Measured properties

| compound | cell volume [Å³], experimental |
|---|---|
| H7C4NO (Pbca, 104 atoms per cell, 120 K, diffraction) | 944 |
| CuGaO2 (delafossite, R-3m, hexagonal axes, Z = 3) | 132 |
| TiO2 (I41/amd, Z = 4, powder X-ray diffraction) | 135 |
| AgSbO3 (ilmenite, R-3, hexagonal axes, 30 atoms per cell, powder) | 410 |
| LuNiBi (F-43m, Z = 4, polycrystal, powder X-ray diffraction) | 254 |
| Ba3Y4O9 (R3, hexagonal axes, Z = 3, 293 K, X-ray and neutron powder diffraction) | 814 |
| Pu2C3 (cubic I-43d, I-43d, 40 atoms per cell, single phase, x-ray diffraction) | 536 |
| RbCuHfS3 (Cmcm, 24 atoms per cell, single crystal, 173 K, single-crystal X-ray diffraction) | 529 |
| CsPbCl3 (cubic perovskite, Pm-3m, Z = 1) | 177 |
| PbO (tetragonal, P4/nmm, Z = 2) | 79 |
| RhTe2 (pyrite, Pa-3, 12 atoms per cell, polycrystal) | 268 |
| Mg17Sr2 (hexagonal, P63/mmc, Z = 2) | 983 |
| Ba3(CrO4)2 (R-3m, hexagonal axes, Z = 3, 298 K, powder X-ray diffraction) | 610 |
| RbEuS2 (α-NaFeO2 type, R-3m, hexagonal axes, Z = 3, X-ray diffraction) | 336 |
| VCu3Te4 (P-43m, Z = 1, powder) | 201 |
| Ti3SnC2 (P63/mmc, Z = 2) | 159 |